Compound & Space group & System & experiment & Theory & Remark & Result \\
\hline
RbGaSn2F8 & P-1 & - & - & r2SCAN+rVV10 & - & Ga quadrupolar coupling constant C$_Q$ (absolute value) 10.4 MHz; highest-frequency Ga NQR line 5.72 MHz; EFG tensor eigenvalue V$_{zz}$ for Sn -15.0 ×10²¹ V/m²; quadrupole asymmetry parameter for tin 0.21 \\
CuPdBr4 & C2/m & - & - & r2SCAN+U+rVV10 & - & volume per atom 26 Å^3/atom \\
RbK2Cu2Cl6 & C2/m, No. 12 & - & - & r2SCAN+U+rVV10 & - & EFG tensor eigenvalue V$_{zz}$ for Rb -3.04 ×10²¹ V/m²; quadrupole asymmetry parameter for rubidium 0.77; Rb quadrupolar coupling constant C$_Q$ (absolute value) 9.80 MHz; highest-frequency Rb NQR line 5.37 MHz; EFG tensor eigenvalue V$_{zz}$ for K -0.53 ×10²¹ V/m²; quadrupole asymmetry parameter for potassium 0.51 \\
HfB$_2$/Ge(110) interface & - & - & - & DFT-r2SCAN & - & energy per unit interface area 1.83 J m-2 \\
U3Zr2C5 & C2/m & - & - & DFT-r2SCAN & - & largest site-resolved magnetic moment 0.83 Bohr magnetons; saturation magnetization 0.00 T; modulus of the electron spin polarization P(E$_F$) 0.00 % \\
LiZnP & Cmc21 & - & LiZnP (F-43m): volume = 16.08 Å³/atom (diffraction) & DFT-r2SCAN & - & volume per atom 15 Å^3/atom \\
Zr$_2$V$_3$Mn & R-3m, #166 & - & - & PET-OMat-S (machine-learned potential) & without LO-TO splitting & top zone-centre optical mode 314 cm-1 \\
Sr$_2$Hf$_3$O$_8$ & C2/m, #12 & vacancy on the Hf sublattice, site multiplicity 4, Wyckoff letter h, frac. coords 0 0.26 0.5 & - & DFT-HSE06 & - & transition level ε(3+/2+) measured from the VBM 1.00 eV; transition level ε(3+/2+) measured down from the CBM 4.95 eV; transition level ε(2+/+) measured from the VBM 1.11 eV; transition level ε(2+/+) measured down from the CBM 4.84 eV; transition level ε(+/0) measured from the VBM 1.30 eV; transition level ε(+/0) measured down from the CBM 4.65 eV \\
SrAgSbSe3 & P21/m & 121Sb Mössbauer spectrum & - & r2SCAN+rVV10 & - & isomer shift (IS) at the Sb site relative to InSb -8.20 mm/s; Sb quadrupole coupling constant 2.98 mm/s; EFG tensor eigenvalue V$_{zz}$ for Sb -6.80 ×10²¹ V/m²; quadrupole asymmetry parameter for antimony 0.04 \\
Pt$_4$Ni$_2$Pd$_3$ & Immm, #71 & - & - & MACE-MPA-0 (machine-learned potential) & - & G$_{Hill}$ 64.95 GPa; Young's modulus (Voigt–Reuss–Hill average) 176.3 GPa; ν$_{VRH}$ 0.357; polycrystalline longitudinal sound velocity 4.362 km/s; transverse elastic wave velocity in the polycrystal 2.057 km/s; Debye temperature derived from elastic moduli 281.8 K \\
Rb$_2$MoO$_3$(SeO$_3$) & Pnma, #62 & - & - & DFT-r2SCAN & - & EFG tensor eigenvalue V$_{zz}$ for Mo 9.04 ×10²¹ V/m²; quadrupole asymmetry parameter for molybdenum 0.72; Mo quadrupolar coupling constant C$_Q$ (absolute value) 4.81 MHz; highest-frequency Mo NQR line 1.33 MHz; EFG tensor eigenvalue V$_{zz}$ for Se -34.6 ×10²¹ V/m²; quadrupole asymmetry parameter for selenium 0.24 \\
Mg(0001)–TiS$_3$ monolayer interface & - & - & - & r2SCAN+rVV10 & the sheet didn't stay whole & unrelaxed W$_{sep}$ 6.314 J m-2; monolayer–substrate separation 1.799 Å; contact work function 3.904 eV; vacuum level (VL) shift due to the added sheet 0.892 eV \\
Ba$_2$La$_2$NiTe$_2$O$_{12}$ & R-3, #148 & - & - & r2SCAN+U & - & EFG tensor eigenvalue V$_{zz}$ for Ba 7.16 ×10²¹ V/m²; quadrupole asymmetry parameter for barium 0.00; Ba quadrupolar coupling constant C$_Q$ (absolute value) 40.9 MHz; highest-frequency Ba NQR line 20.4 MHz; EFG tensor eigenvalue V$_{zz}$ for La -4.44 ×10²¹ V/m²; quadrupole asymmetry parameter for lanthanum 0.00 \\
Ca3(BO3)2 & R-3c & interstitial B & - & r2SCAN with HSE06 band edges & further charges may be stable & no. of unpaired electrons for defect charge +3 0.00; no. of unpaired electrons for defect charge +1 0.00; no. of unpaired electrons for defect charge 0 1; no. of unpaired electrons for defect charge -1 0.00 \\
CuNi$_3$O$_6$ & Cmmm, #65 & - & - & DFT-r2SCAN & - & shear modulus 80 GPa; modulus of elasticity 214 GPa \\
Cs$_3$LiPa$_2$Se$_6$ & C2/m, #12 & - & - & r2SCAN+rVV10 & - & magnitude of the Pa spin magnetic moment with spin-orbit coupling 0.89 Bohr magnetons \\
FeCuP & P4/nmm & - & - & DFT-r2SCAN & - & largest spin magnetic moment in an atom-centered sphere 1.33 Bohr magnetons \\
YRh$_3$B$_2$ & P6/mmm, #191 & (0001) slab, terminated by half a plane of Rh over YB$_2$ & - & DFT-r2SCAN & - & work function 4.1 eV \\
Ba$_2$CoNbO$_6$ & I4/mmm, #139 & - & - & r2SCAN+U & - & bulk modulus B 147 GPa \\
C8H5KO4 & Pca21 & - & - & r2SCAN+rVV10 & - & average Bader volume of K 20.1 Å^3; average Bader volume of H 5.4 Å^3; average Bader volume of C 9.3 Å^3; average Bader volume of O 17.8 Å^3 \\
CaCu$_2$Si$_2$ & P4/nmm, #129 & - & - & DFT-r2SCAN & - & Ca 3d projected DOS at the Fermi level (states/eV per Ca atom) 0.27; Cu 3d projected DOS at the Fermi level (states/eV per Cu atom) 0.13; Si 3p projected DOS at the Fermi level (states/eV per Si atom) 0.42 \\
Cu2P7 & C2/m & - & - & r2SCAN with HSE06 band edges & - & p-type Fermi-level pinning energy relative to the valence band maximum -0.46 eV; n-type pinning energy below the conduction band minimum -0.13 eV \\
scheelite-type NaLaMo$_2$O$_8$ & I-4, #82 & - & - & DFT-r2SCAN & - & La quadrupolar coupling constant C$_Q$ (absolute value) 37.4 MHz; highest-frequency La NQR line 8.01 MHz \\
HfCr$_3$C$_2$N$_2$ & C2/m, #12 & - & - & PET-OMat-S (machine-learned potential) & - & formation enthalpy -0.4 eV per atom \\